KAg3TiS4 [P-43m] was studied in r2SCAN+rVV10, where its distance to the convex hull equals 9 meV/atom, its E_coh per atom equals 3.92 eV/atom and its D_calc equals 3.91 g cm⁻³. Within r2SCAN+rVV10 shifted to the HSE06 gap, Rb2TcI5Br [I4mm] is found to have a calculated absorption onset energy minus bandgap of 0.25 eV, a lowest photon energy with direct absorption coefficient α_dir ≥ 10 μm⁻¹ of 2.31 eV, an optical absorption coefficient for vertical transitions at a wavelength of 589 nm of 1.7 per μm and an ideal solar cell efficiency for a 0.5 μm thick absorber with direct absorption only of 22.2 %. Neutral Pt_{Cu} (site 1 of 3) in Pt₆Cu₅As [Immm] (periodic cell with 36 atoms) was studied in LDA, where its DOS near E_F (about ±0.4 eV) equals 0.507 states/eV per atom. Within r2SCAN+rVV10 shifted to the HSE06 gap, Tl₅AcS₄ [C2/m] is found to have a static index of refraction (electronic only) of 2.97, an ε_inf of 8.83, a n(589 nm) of 3.74, a double refraction at long wavelengths of 0.112, a birefringence at 589 nm of 0.369 and a lowest photon energy with direct absorption coefficient α_dir ≥ 1 μm⁻¹ of 1.92 eV. Ni₅ZnGa₂ [I4/mmm] was studied in r2SCAN, where its DOS at the Fermi level equals 0.52 per eV per atom. MgYFe4 [F-43m] was studied in PET-OMat-S (machine-learned potential), where its min. optical phonon freq. at Γ (imag. as negative) equals 159.2 cm⁻¹. Within r2SCAN+rVV10, Ba₃As₂O₈ (0001) [R3̄m] with a SrS (100) [Fm3̄m] overlayer is found to have an ideal work of separation of 0.392 J m-2, a shortest nearest-neighbour distance across the interface of 2.75 Å and an interface dipole potential step ΔV of 1.40 eV. Within r2SCAN, Mg₁₃Ag₂ [P1̄] (remark: metallic, and in good metals electrons carry most of the heat) is found to have a Pugh ratio (K/G) of 2.50, a longitudinal elastic wave velocity (v_l) of 4.90 km/s, a transverse elastic wave velocity v_t of 2.50 km/s, an average speed of sound of 2.80 km/s, a characteristic Debye temperature Θ of 301 K and a minimum phonon thermal conductivity of 0.72 W/m-K. Within r2SCANh, wurtz-stannite Cu₂ZnGeSe₄ is found to have a calculated direct band gap of 0.834 eV. Experimentally, Cu2ZnGeSe4 (I-4) has a band gap of 1.38 eV (powder, diffuse reflectance). KMgInAs₂ [C2/m] was studied in r2SCAN+rVV10, where its calculated band gap equals 0.98 eV. Free holes in BiMg₂ScO₆ [R3] was studied in r2SCAN with spin–orbit coupling, where its peak thermoelectric power factor per relaxation time at 300 K equals 23 ×10¹⁰ W/(m K² s), its peak thermoelectric power factor per relaxation time at 600 K equals 28 ×10¹⁰ W/(m K² s) and its peak thermoelectric power factor per relaxation time at 900 K equals 28 ×10¹⁰ W/(m K² s). Zr₄W₂C₃P₃ [C2/c] was studied in r2SCAN, where its formation energy equals -0.91 eV/atom. C2H10N12O [P-1] was studied in r2SCAN+rVV10, where its m_e* along a equals 2.5 m_e and its electron effective mass along a direction 7° from [111̄] equals 40 m_e. La vacancy in La2OSeF2 [R-3m] (site 6c at 0 0 0.13, in the growth that favours it most) was studied in r2SCAN with HSE06 band edges, where its energy of defect formation with the Fermi level at the gap centre equals 2.10 eV. Within r2SCAN with spin–orbit coupling, NaTlBaO₃ [C2/c] is found to have a r2SCAN band gap with spin-orbit coupling of 1.57 eV. K₄PtP₂S₈ [P1̄] was studied in B3LYP, where its bulk elastic modulus equals 11 GPa. Within r2SCAN with spin–orbit coupling, holes in C2H3AgN4 [C2/c] is found to have a peak thermoelectric power factor per relaxation time at 300 K of 13 ×10¹⁰ W/(m K² s), a peak thermoelectric power factor per relaxation time at 600 K of 13 ×10¹⁰ W/(m K² s) and a peak thermoelectric power factor per relaxation time at 900 K of 12 ×10¹⁰ W/(m K² s). Ca₃Ta₂O₃Te₄ [P6₃] was studied in PBEsol, where its mean atomic volume equals 22.4 Å3/atom. Within r2SCAN, Heusler Co₂FeSi is found to have a lattice vibrational free energy at 50 K of 47 meV/atom, a lattice vibrational free energy at 100 K of 46 meV/atom, a lattice vibrational free energy at 200 K of 37 meV/atom, a lattice vibrational free energy at 298 K of 18 meV/atom, a lattice vibrational free energy at 600 K of -80 meV/atom and a lattice vibrational free energy at 1000 K of -268 meV/atom. Ca₂Co₂O₅ [P2/c] was studied in r2SCAN, where its Curie transition temperature equals 439 K, its magnetic transition temperature from mean-field theory (MFT) equals 621 K and its spin-wave bandwidth equals 141 meV. RuAl(110) on NaCl(110) (rock salt structure) was studied in r2SCAN+rVV10, where its interlayer distance at the interface equals 2.69 Å. Within r2SCAN+rVV10, C₄H₁₈Ca₂Cl₄O₈ [P2₁/c] is found to have a hole effective mass along the a axis of 4.0 m_e and a hole effective mass along the b axis of 7.3 m_e. Within r2SCAN with spin–orbit coupling, free holes in B-type Dy₂O₃ is found to have a thermoelectric power (TEP) at 900 K with doping of 1e+18 per cubic centimetre of 858 μV K⁻¹, a thermoelectric power (TEP) at 900 K with doping of 1e+19 per cubic centimetre of 660 μV K⁻¹, a thermoelectric power (TEP) at 900 K with doping of 1e+20 per cubic centimetre of 462 μV K⁻¹ and a thermoelectric power (TEP) at 900 K with doping of 1e+21 per cubic centimetre of 265 μV K⁻¹. Within r2SCAN, BiSc₃(BO₃)₄ [R32] is found to have a bulk elastic modulus of 162 GPa.